Simulation summary

tetragonal LaIrIn5 [P4/mmm, No. 123] by DFT (r2SCAN) => electron phonon coupling lambda 0.29, three lowest branches share of lambda 24 %, superconducting temperature 0.00 K, superconducting temperature anisotropic 0.00 K, Sommerfeld coefficient with phonon enhancement 6.8 mJ/(K² mol of formula units), states of both spins at Fermi level 0.32 per eV per atom
orthorhombic ScPtGe [Pnma, No. 62] by PBEsol with spin–orbit coupling => electron phonon coupling lambda 0.44, three lowest branches share of lambda 22 %, superconducting temperature 0.42 K, superconducting temperature anisotropic 0.44 K, superconducting temperature by McMillan's formula 0.50 K, superconducting temperature by Allen and Dynes formula 0.51 K
hexagonal LaIr3B2 [P6/mmm, No. 191] by PBEsol with spin–orbit coupling => electron phonon coupling lambda 0.69, three lowest branches share of lambda 62 %, superconducting temperature 2.8 K, superconducting temperature anisotropic 3.7 K, superconducting temperature by McMillan's formula 3.3 K, superconducting temperature by Allen and Dynes formula 3.4 K [observed: superconducting temperature 1.65 K]
orthorhombic SrMg2Pd [Cmcm, No. 63] by DFT (r2SCAN) => electron phonon coupling lambda 0.32, three lowest branches share of lambda 25 %, superconducting temperature 0.00 K, superconducting temperature anisotropic 0.00 K, Sommerfeld coefficient with phonon enhancement 7.3 mJ/(K² mol of formula units), states of both spins at Fermi level 0.59 per eV per atom
tetragonal La2Ru5Ga9 [I4/mmm, No. 139] by DFT (r2SCAN) => electron phonon coupling lambda 0.22, three lowest branches share of lambda 12 %, superconducting temperature 0.00 K, superconducting temperature anisotropic 0.00 K, Sommerfeld coefficient with phonon enhancement 12 mJ/(K² mol of formula units), states of both spins at Fermi level 0.26 per eV per atom
tetragonal Sc2MgIr4In [P4/mmm, No. 123] by PBEsol with spin–orbit coupling => electron phonon coupling lambda 0.14, three lowest branches share of lambda 24 %, superconducting temperature 0.00 K, superconducting temperature anisotropic 0.00 K, Sommerfeld coefficient with phonon enhancement 6.8 mJ/(K² mol of formula units), states of both spins at Fermi level 0.32 per eV per atom
eta-AuSn4 [Ccce, No. 68] by PBEsol with spin–orbit coupling => electron phonon coupling lambda 0.69, three lowest branches share of lambda 25 %, superconducting temperature 1.9 K, superconducting temperature anisotropic 1.9 K, superconducting temperature by McMillan's formula 2.1 K, superconducting temperature by Allen and Dynes formula 2.2 K [observed: AuSn4 (orthorhombic, Aea2): superconducting temperature 2.38 K]
orthorhombic CoNi5 [Cmmm, No. 65] by DFT-PBEsol => electron phonon coupling lambda (carriers by spin, minority) 0.33, transport electron phonon coupling (carriers by spin, minority) 0.37
orthorhombic Zr3AlN [Cmcm, No. 63] by DFT (r2SCAN) => electron phonon coupling lambda 0.37, three lowest branches share of lambda 17 %, superconducting temperature 0.23 K, superconducting temperature anisotropic 0.24 K, superconducting temperature by McMillan's formula 0.26 K, superconducting temperature by Allen and Dynes formula 0.26 K
orthorhombic CaMgAg [Pnma, No. 62] by DFT (r2SCAN) => electron phonon coupling lambda 0.24, three lowest branches share of lambda 21 %, superconducting temperature 0.00 K, superconducting temperature anisotropic 0.00 K, Sommerfeld coefficient with phonon enhancement 4.5 mJ/(K² mol of formula units), states of both spins at Fermi level 0.51 per eV per atom
orthorhombic BaNi2Si [Pmmn, No. 59] by DFT (r2SCAN) => electron phonon coupling lambda 0.23, three lowest branches share of lambda 20 %, superconducting temperature 0.00 K, superconducting temperature anisotropic 0.00 K, Sommerfeld coefficient with phonon enhancement 4.7 mJ/(K² mol of formula units), states of both spins at Fermi level 0.40 per eV per atom
hexagonal YScZn2Sn2 [P63/mmc, No. 194] by DFT (r2SCAN) => electron phonon coupling lambda 0.12, three lowest branches share of lambda 11 %, superconducting temperature 0.00 K, superconducting temperature anisotropic 0.00 K, Sommerfeld coefficient with phonon enhancement 2.5 mJ/(K² mol of formula units), states of both spins at Fermi level 0.16 per eV per atom
hexagonal hafnium [P63/mmc, No. 194] by PBEsol with spin–orbit coupling => electron phonon coupling lambda 0.91, three lowest branches share of lambda 28 %, superconducting temperature 5.7 K, superconducting temperature anisotropic 5.9 K, superconducting temperature by McMillan's formula 5.8 K, superconducting temperature by Allen and Dynes formula 6.0 K [observed: Hf (hcp, P63/mmc): electron–phonon coupling constant 0.41 (by McMillan's formula, from Tc and Debye temperature with mu* = 0.17), superconducting temperature 0.128 K]
Zr3AlC [Cmcm] by DFT (r2SCAN) => electron phonon coupling lambda 0.41, three lowest branches share of lambda 23 %, superconducting temperature 0.50 K, superconducting temperature anisotropic 0.56 K, superconducting temperature by McMillan's formula 0.57 K, superconducting temperature by Allen and Dynes formula 0.58 K
YbAg2Si2 [I4/mmm] by DFT (r2SCAN) => electron phonon coupling lambda 0.15, three lowest branches share of lambda 22 %, superconducting temperature 0.00 K, superconducting temperature anisotropic 0.00 K, Sommerfeld coefficient with phonon enhancement 5.3 mJ/(K² mol of formula units), states of both spins at Fermi level 0.39 per eV per atom
Hf2V3Co [R-3m] by DFT (r2SCAN) => electron phonon coupling lambda 0.23, three lowest branches share of lambda 25 %, superconducting temperature 0.00 K, superconducting temperature anisotropic 0.00 K, Sommerfeld coefficient with phonon enhancement 7.3 mJ/(K² mol of formula units), states of both spins at Fermi level 0.42 per eV per atom